Simulation summary

[PBEsol] hexagonal HfTe(11-20) slab in P-6m2, film thickness 7.4 Å: surface energy = 1.22 J/m2
[r²SCAN with HSE06 band edges] orthorhombic AgPS in Pnma, V_{P}: transition level above valence band (+1/0) = 0.48 eV, transition level below conduction band (+1/0) = 0.40 eV, transition level above valence band (0/-1) = 0.72 eV, transition level below conduction band (0/-1) = 0.17 eV
[r²SCAN+rVV10 with HSE06 band edges] MgSe(100)/Ge(110) heterointerface, lattice match 4: valence offset (film less substrate) = -2.13 eV, conduction offset (film less substrate) = -0.262 eV
[r²SCAN] UO3 in P212121: rms displacement at 298 K (U, a) = 0.061 Å, rms displacement at 298 K (U, b) = 0.063 Å, rms displacement at 298 K (U, c) = 0.069 Å, rms displacement at 298 K (O, a) = 0.097 Å, rms displacement at 298 K (O, b) = 0.096 Å, rms displacement at 298 K (O, c) = 0.094 Å
[r²SCAN] tetragonal YMnRuGe2 in I-4m2: magnetisation = 0.39 T, spin polarisation at Fermi level = 25 %
[r²SCAN] Ti8GeSb2 in C2/m: plasma frequency = 1.56 eV, rms Fermi velocity = 1.64 ×10⁵ m/s, resistivity times mean free path = 36.0 ×10⁻¹⁶ Ω m², lowest plasma frequency = 1.42 eV, highest plasma frequency = 1.73 eV, resistivity times mean free path along best axis = 27.5 ×10⁻¹⁶ Ω m²
[r²SCAN+U+rVV10 shifted to the HSE06 gap] monoclinic W6PCl17 in C2: refractive index at 589 nm (along c) = 2.31, refractive index at 589 nm (along b) = 2.66, refractive index at 589 nm (perpendicular to the bc plane) = 2.94
[r²SCAN+U] rhombohedral Rb4CaPu3O8 in R-3m: magnetisation = 0.56 T, spin polarisation at Fermi level = 100 %
[r²SCAN+rVV10] B2 CaCd: volume = 27.3 Å³/atom
[HSE06] triclinic TaNbAs2P2 in P-1: energy of formation = -0.72 eV/atom
[HSE06] Ba3P4 in Fdd2, Ba 3d5/2 core level: binding energy from the valence band top = 775.45 eV
[r²SCAN] monoclinic ZrTeO5 in C2/c: field gradient Vzz (Zr) = -13.6 ×10²¹ V/m², field gradient's asymmetry (Zr) = 0.16, quadrupole coupling size (Zr) = 58.0 MHz, highest NQR line (Zr) = 17.3 MHz, field gradient Vzz (Te) = 20.9 ×10²¹ V/m², field gradient's asymmetry (Te) = 0.53
[r²SCAN+rVV10] Ir(111) on a NiSi(011) (MnP type) substrate (remark: this method failed its lab check): work of separation = 4.24 J/m², work of adhesion (at most twice the metal's surface energy) = 4.24 J/m², contact angle = 63 degrees
[r²SCAN] orthorhombic MnNiSi: thermal expansion at 300 K (a) = 9.4 ppm/K, thermal expansion at 300 K (b) = 16.1 ppm/K, thermal expansion at 300 K (c) = 9.8 ppm/K
[r²SCAN+U] triclinic Y5Co2O12 in P1: Neel temperature = 4.3 K, mean field temperature = 21 K, Curie Weiss temperature = 2.8 K, magnon bandwidth = 13 meV, fastest magnon speed = 1.4 km/s, slowest magnon speed = 0.35 km/s
[BLYP] orthorhombic Ba2SiO4 in Pnma: volume = 17.1 Å³/atom; vs observed: volume = 15.84 Å³/atom (diffraction)